{"formula": "Tb3Ni6Sn5", "sg": "Immm", "xc": "r2SCAN+DMFT at 600 K with a fixed double counting", "remark": "4f levels left out", "relative DMFT spectral weight of the magnetic ions at the poorer gap edge (taken as 0 for no gap or a gap set by a wide band) [%]": 0.00}
{"formula": "hexagonal MgRh5", "sg": "P-62m, hexagonal", "xc": "vdW-DF3-opt1", "V/N [A^3/atom]": 14.0}
{"formula": "monoclinic Sr2PuHfO6", "sg": "C2/m, monoclinic", "xc": "r2SCAN", "electron band mass [m_0]": 6.30}
{"formula": "rhombohedral HgAsP", "sg": "R3m, rhombohedral", "case": "(11-20) slab, 7.0 Å thick layer", "xc": "HISS+SOC", "remark": "doubtful: it includes the strain energy of another functional's geometry", "surface formation energy [J m-2]": 0.26}
{"formula": "rhombohedral BiCrF6", "sg": "R-3, rhombohedral", "xc": "r2SCAN+U", "hole eff. mass (ab plane) [m_0]": 3.9, "hole mass parallel to the c-axis [m_0]": 3.0}
{"formula": "trigonal BaCrOsO6", "sg": "P312, trigonal", "xc": "r2SCAN shifted to the HSE06 gap", "photon energy at which the direct absorption coefficient reaches 10 μm⁻¹ [eV]": 1.33, "ideal solar cell efficiency for a 0.5 μm thick absorber with direct absorption only [%]": 23.0}
{"formula": "cubic Ra2AmNbO6", "sg": "Fm-3m, cubic", "xc": "r2SCAN shifted to the HSE06 gap", "long-wavelength limit of the optical refractive index n_∞": 2.10, "high-frequency dielectric constant": 4.42, "RI at 589 nm": 2.17, "photon energy at which the direct absorption coefficient reaches 1 μm⁻¹ [eV]": 2.71, "computed absorption onset energy minus bandgap [eV]": 0.21, "photon energy at which the direct absorption coefficient reaches 10 μm⁻¹ [eV]": 3.31}
{"formula": "B17H17S2", "sg": "P-1", "xc": "r2SCAN+rVV10", "energy above the convex hull [meV atom⁻¹]": 43, "E_coh [eV atom⁻¹]": 4.36, "theoretical density [g/cm^3]": 1.29}
{"formula": "orthorhombic NaAlP2S6", "sg": "Fdd2, orthorhombic", "case": "T = 600 K", "xc": "r2SCAN", "phonon frequency below which 50% of the heat is carried [cm-1]": 41, "phonon frequency below which 90% of the heat is carried [cm-1]": 97}
{"formula": "CsCl-type RhIn", "sg": "Pm-3m, cubic", "xc": "r2SCAN", "formation enthalpy [eV atom⁻¹]": -0.51}
{"formula": "monoclinic Ba3Al2Te6", "sg": "C2/c, monoclinic", "xc": "r2SCAN+rVV10", "m*_DOS (electrons) [m_0]": 0.95, "effective density of states for electrons at room temperature [cm⁻³]": 2.3e+19, "energy separation between the two lowest conduction bands [eV]": 0.14, "effective hole mass [m_0]": 0.90, "valence-band density-of-states effective mass [m_0]": 0.93, "N_V (300 K) [cm⁻³]": 2.2e+19}
{"formula": "monoclinic Na2CdPbO4", "sg": "P2/m, monoclinic", "xc": "PBEsol", "remark": "doubtful", "orientationally averaged effective hole mass (harmonic average) [m_0]": 1.660}
{"formula": "tetragonal BaS3", "sg": "P-421m, tetragonal", "xc": "r2SCAN", "compression modulus [GPa]": 38}
{"formula": "Na2Y(CO3)2(OH)", "sg": "C2/c", "xc": "r2SCAN+rVV10", "K/μ": 2.47, "v_l [km/s]": 5.12, "S-wave velocity V_S [km/s]": 2.63, "average speed of sound [km/s]": 2.94, "θ_D [K]": 391, "minimum lattice contribution to the thermal conductivity [W/(m K)]": 1.1}
{"formula": "monoclinic Pm2MgTiO6", "sg": "P21/c, monoclinic", "xc": "HSE06", "remark": "4f levels left out", "computed energy band gap [eV]": 5.03}
{"formula": "AgAlS2(101)/MgSiAs2(101) interface, lattice match 2", "xc": "r2SCAN+rVV10 with HSE06 band edges", "remark": "this method missed its lab check", "valence band offset of the film with respect to the substrate [eV]": -0.64, "conduction band offset of the film with respect to the substrate [eV]": 0.80}
{"formula": "Zr2Te3", "sg": "C2/m", "xc": "r2SCAN+rVV10", "real part ε_1 of the complex permittivity for 633 nm light": 4.2, "ε″(633 nm)": 11}
{"formula": "rock-salt SrO", "sg": "Fm-3m", "xc": "v2-sregTM", "computed energy band gap [eV]": 3.24, "measured": "band gap = 5.7 eV"}
{"formula": "hexagonal V3AlC2", "sg": "P63/mmc, hexagonal", "xc": "r2SCAN", "compression modulus [GPa]": 211}
{"formula": "monoclinic Cr2HfS4", "sg": "C2/m, monoclinic", "xc": "r2SCAN", "minimum chromium–sulfur bond distance d_min [angstrom]": 2.40, "minimum hafnium–sulfur bond distance d_min [angstrom]": 2.53}
{"formula": "CaZnOSe", "sg": "P63mc", "xc": "r2SCAN", "largest linear electro-optic coefficient [pm/V]": 2.91, "(n³r)_max [pm/V]": 26.1, "highest n³r normalized by the relative permittivity in the field direction [pm/V]": 2.30}
{"formula": "tetragonal SrPd2AuGe", "sg": "P4/nmm, tetragonal", "xc": "r2SCAN", "minimum palladium–germanium bond distance d_min [angstrom]": 2.48, "minimum gold–germanium bond distance d_min [angstrom]": 2.51, "minimum strontium–gold bond distance d_min [angstrom]": 3.15}
{"formula": "monoclinic Pt3Cu6Au", "sg": "P21/m, monoclinic", "xc": "r2SCAN", "V/N [A^3/atom]": 13.3}
{"formula": "YAgTe2", "sg": "P-421m", "xc": "r2SCAN", "Fröhlich effective mass for holes [m_0]": 0.43, "electron effective mass in the Fröhlich model [m_0]": 0.41}